| Element | Electron affinity (kJ/mol) |
|---|---|
| tin (Sn) | 107 |
| lithium (Li) | 60 |
| ruthenium (Ru) | 101 |
| krypton (Kr) | unbound |
| argon (Ar) | unbound |
| bromine (Br) | 325 |